Simulation summary

MgV2Ga4 in I4/mmm / GGA-PBE / computed band gap Eg 0.00 eV
CsAuS in Cmcm, #63 / HSE / computed band gap Eg 2.75 eV
Ba2LaSbO6 in C2/m, #12 / HSE / computed band gap Eg 5.81 eV
SrAl2C2 in P-3m1, #164 / HSE / computed band gap Eg 1.13 eV
Y2In2AlN5 in Imm2, #44, at 3 GPa / GGA-PBE / computed band gap Eg 1.43 eV
La2Rh5B4 in Fmmm / r²SCAN / computed band gap Eg 0.00 eV
Zn2GeO4 in P4122 / DD-r²SCANH with spin-orbit coupling / computed band gap Eg 4.91 eV; vs measured: Zn2GeO4 (R-3): band gap 4.4 eV (powder, diffuse reflectance)
LiHgAlCl4 in I-4, #82 / HSEsol / computed band gap Eg 4.85 eV
CuScTe2 in P3m1 / r²SCAN / computed band gap Eg 0.43 eV
SrAu2Al in P6_3/mmc, #194 / r²SCAN+rVV10 / computed band gap Eg 0.00 eV
Sb2PoTe2 in P-3m1, #164 / HSE / computed band gap Eg 0.29 eV
antifluorite potassium selenide in Fm-3m, #225, at 2 GPa / mBJ / computed band gap Eg 4.72 eV
Ba2SbCl in R-3m, #166 / HSE / computed band gap Eg 1.40 eV
molybdenum disulfide in P6_3/mmc, #194 / HSE06+D3 / computed band gap Eg 1.23 eV
ZrW2 in Fd-3m, #227 / r²SCAN / computed band gap Eg 0.00 eV; vs measured: band gap 0 eV (a metal, no gap)
Ba4PbZr5O15 in P4/mmm / GGA-PBE / computed band gap Eg 3.21 eV
MoMnB8 in P2/m, #10 / DFT-LDA / computed band gap Eg 0.00 eV
Cs2RbKCl4 in P4/mmm, #123 / HSE / computed band gap Eg 6.52 eV
zinc-blende AlAs in F-43m, at 6 GPa / GW (G0W0@PBE) / computed band gap Eg 1.92 eV; vs measured: AlAs (F-43m) at ambient pressure: band gap 2.16 eV (298 K)
Ba2PbIrO6 in C2/m, #12 / r²SCAN / computed band gap Eg 0.38 eV
Hf2ZrC2N in P-3m1, #164 / GGA-PBEsol / computed band gap Eg 0.00 eV
Hg2Zn2(SO4)3 in C2/c / HSE / computed band gap Eg 4.08 eV
Ra2AcNbO6 in C2/m, #12 / HSE / computed band gap Eg 4.47 eV
Cs4ZnSbCl3 in P4/nmm / HSE / computed band gap Eg 0.00 eV